{"compound": "Mg3IrCu2", "space_group": "#164", "method": "r2SCAN meta-GGA", "remark": "metallic, and in good metals electrons carry most of the heat", "ratio of bulk modulus to shear modulus": 2.21, "v_l [km s⁻¹]": 4.68, "v_t [km s⁻¹]": 2.49, "mean sound speed [km s⁻¹]": 2.78, "Debye temperature [K]": 336, "theoretical minimum κ_L [W/m-K]": 0.88}
{"compound": "I4/mmm Cs2HgO2(110) with a P21/m MoTe2(001) overlayer", "method": "r2SCAN+rVV10 with HSE06 band edges", "remark": "this method failed a lab check: a barrier's change between two metals on one substrate", "Schottky barrier to the conduction band [eV]": 2.66, "Schottky barrier to the valence band [eV]": 0.75}
{"compound": "Sc2Co2Ni15", "space_group": "R-3m", "method": "r2SCAN meta-GGA", "scandium electric field gradient (V_zz) [×10²¹ V/m²]": 1.80, "scandium electric field gradient (EFG) asymmetry parameter": 0.00, "abs(C_Q) for Sc [MHz]": 9.59, "position of the highest-frequency peak in the scandium NQR spectrum [MHz]": 2.06, "cobalt electric field gradient (V_zz) [×10²¹ V/m²]": 0.63, "cobalt electric field gradient (EFG) asymmetry parameter": 0.00}
{"compound": "A15 Nb3Al", "space_group": "#223", "method": "r2SCAN meta-GGA", "V/N [Å^3/atom]": 17.4}
{"compound": "ZrMn4Ni15", "space_group": "#123", "method": "r2SCAN meta-GGA", "local magnetic moment on Zr [μ_B]": -0.10}
{"compound": "I41md TaP(001)/Fd-3m TiW(100) [bcc (100)] junction", "method": "r2SCAN+rVV10", "shortest interatomic distance across the interface [Å]": 2.72}
{"compound": "La5PdSn2", "space_group": "#55", "method": "r2SCAN meta-GGA", "Bader partial charge averaged over La sites [e]": 1.17, "Bader partial charge averaged over Pd sites [e]": -2.00, "Bader partial charge averaged over Sn sites [e]": -1.93}
{"compound": "two-layer HfZrS6 slab", "method": "r2SCAN+rVV10", "remark": "this method failed a lab check: work of separation", "W_sep [J/m²]": 0.325}
{"compound": "Li5AmO6", "space_group": "#12", "method": "r2SCAN meta-GGA", "convex hull distance ΔE_hull [meV per atom]": 9, "cohesion energy [eV atom⁻¹]": 4.37, "crystal density [g/cm^3]": 5.52, "formation energy E_f calculated with spin–orbit coupling (SOC) [eV atom⁻¹]": -2.195}
{"compound": "Cu2HgSiTe3S", "space_group": "Cm", "method": "HSE06 hybrid DFT", "computed energy gap [eV]": 0.79}
{"compound": "Ba2ZnGa", "space_group": "P21/m", "method": "r2SCAN meta-GGA", "bulk modulus B [GPa]": 24}
{"compound": "C6Br4O6Ru2", "space_group": "C2/m", "system": "at 2 GPa", "method": "PET-OMat-S+D3(BJ) (machine-learned potential)", "remark": "without LO-TO splitting", "highest phonon wavenumber at q = 0 (without LO–TO splitting) [cm-1]": 2133}
{"compound": "FeVO4", "space_group": "#82", "method": "r2SCAN+U", "minimum V–O interatomic distance [Å]": 1.70, "minimum Fe–O interatomic distance [Å]": 1.86}
{"compound": "Sc3Pd4Al2", "space_group": "#164", "method": "r2SCAN meta-GGA", "CIELAB lightness L*": 73, "colour parameter a*": 8, "b* coordinate in CIELAB colour space": 8, "CIELAB chroma C*": 11}
{"compound": "ordered Hg0.5Zn0.5Se", "space_group": "#122", "system": "calculated at 300 K", "method": "r2SCAN+rVV10", "phonon frequency below which 50% of the heat is carried [cm-1]": 34, "phonon frequency below which 90% of the heat is carried [cm-1]": 97}
{"compound": "BI3", "space_group": "#176", "method": "r2SCAN+rVV10", "effective mass of holes in the a–b plane [m_e]": 1.4, "hole eff. mass (c direction) [m_e]": 31}
{"compound": "BaCu(PO4)F", "space_group": "#19", "system": "calculated at 300 K", "method": "r2SCAN meta-GGA", "lattice thermal conductivity κ_L of an individual 100 nm crystallite along the a axis [W/m-K]": 1.2, "b-axis κ_ph within one 100 nm crystallite [W/m-K]": 1.6, "lattice thermal conductivity along the c axis within a single 100 nm grain [W/m-K]": 1.4}
{"compound": "LaYTa2O8", "space_group": "P2", "system": "+2.4% biaxial strain in the (001) plane, other dimensions held", "method": "HSE06 hybrid DFT", "computed energy gap [eV]": 5.60}
{"compound": "Au3GaSb", "space_group": "#11", "method": "r2SCAN meta-GGA", "imaginary part of the dielectric constant due to interband transitions at 3 eV": 9.5, "imaginary part of the dielectric constant due to interband transitions at 5 eV": 5.5}
{"compound": "BiAsTeSe2", "space_group": "#160", "method": "r2SCAN+rVV10 shifted to the HSE06 gap", "long-wavelength index of refraction": 4.89, "high-frequency dielectric constant": 23.9, "index of refraction at 589 nm": 6.80, "long-wavelength Δn": 0.376, "birefringence value (Δn) at λ = 589 nm": 1.016, "direct absorption onset at α = 1 μm⁻¹ [eV]": 1.06}
{"compound": "AgH4F5", "space_group": "#88", "method": "r2SCAN meta-GGA", "valence-band separation E_v1 − E_v2 [eV]": 0.00}
{"compound": "γ-GaSe", "measured": "band gap 2.01 eV (295 K, photoluminescence peak)", "method": "rev-vdW-DF2", "computed smallest direct gap [eV]": 0.652}
{"compound": "alpha-Ti", "space_group": "P63/mmc", "method": "r2SCAN meta-GGA", "vibrational free energy at 50 K [meV per atom]": 35, "vibrational free energy at 100 K [meV per atom]": 33, "vibrational free energy at 200 K [meV per atom]": 18, "vibrational free energy at 298 K [meV per atom]": -8, "vibrational free energy at 600 K [meV per atom]": -129, "vibrational free energy at 1000 K [meV per atom]": -349}
{"compound": "SiNCl", "space_group": "#29", "method": "r2SCAN+rVV10", "elastic constant C11 [GPa]": 148, "elastic constant C12 [GPa]": 6.9, "elastic constant C13 [GPa]": 22.3, "elastic constant C22 [GPa]": 32.6, "elastic constant C23 [GPa]": 8.4, "elastic constant C33 [GPa]": 194}
{"compound": "Zn3Si4O10(OH)2", "space_group": "#2", "method": "r2SCAN + spin-orbit coupling", "spin splitting of the valence band [meV]": 0.00, "VB spin-splitting coefficient α [eV Å]": 0.00, "conduction-electron spin splitting [meV]": 0.00, "conduction-band spin-splitting coefficient α [eV Å]": 0.00}
{"compound": "Ir2NbSi", "space_group": "#63", "method": "r2SCAN meta-GGA", "plasma frequency [eV]": 3.78, "rms Fermi velocity ⟨v_F²⟩^(1/2) [×10⁵ m/s]": 4.46, "ρ_0 × λ [×10⁻¹⁶ Ω m²]": 16.8, "minimum unscreened plasma frequency [eV]": 2.95, "max. plasma freq. [eV]": 4.76, "ρλ along the most favorable axis [×10⁻¹⁶ Ω m²]": 12.1}
{"compound": "C14H17NO3", "space_group": "Cc", "method": "r2SCAN+rVV10", "Bader volume averaged over C sites [Å^3]": 9.5, "Bader volume averaged over H sites [Å^3]": 5.9, "Bader volume averaged over O sites [Å^3]": 17.3, "Bader volume averaged over N sites [Å^3]": 13.6}
{"compound": "Cs2Pb3", "space_group": "#15", "method": "r2SCAN meta-GGA", "conduction-band density-of-states effective mass [m_e]": 1.8, "300 K effective density of conduction-band states N_C [per cm³]": 5.9e+19, "splitting between the lowest and second-lowest conduction bands [eV]": 0.55, "hole eff. mass [m_e]": 0.13, "m*_DOS,h [m_e]": 0.90, "effective valence band density of states (300 K) [per cm³]": 2.1e+19}
{"compound": "CaSeO4·2H2O", "space_group": "#15", "system": "positive charge carriers (holes)", "method": "HSE06 + spin-orbit coupling", "remark": "The holes are so heavy that they may hop rather than move in bands, which the calculation assumes", "Seebeck coefficient α for a doping density of 1e+18/cm³ at 600 K [μV/K]": 878, "Seebeck coefficient α for a doping density of 1e+19/cm³ at 600 K [μV/K]": 679, "Seebeck coefficient α for a doping density of 1e+20/cm³ at 600 K [μV/K]": 481, "Seebeck coefficient α for a doping density of 1e+21/cm³ at 600 K [μV/K]": 283}
{"compound": "ordered Ba0.5Sr1.5Sn", "space_group": "#26", "method": "r2SCAN meta-GGA", "upper limit of the phonon spectrum [cm-1]": 144, "highest Γ-point LO phonon wavenumber [cm-1]": 144, "average phonon frequency ⟨ω⟩ [cm-1]": 86, "Θ_D from the first moment of the phonon DOS [K]": 165, "widest gap in the phonon density of states [cm-1]": 0, "vibrational zero-point energy [meV per atom]": 16.0}
{"compound": "Zn12Ge5O20(CO4)", "space_group": "#1", "method": "r2SCANh", "V/N [Å^3/atom]": 12.7}
{"compound": "Zr5Ni2Sb", "space_group": "#140", "method": "r2SCAN meta-GGA", "V/N [Å^3/atom]": 20.0}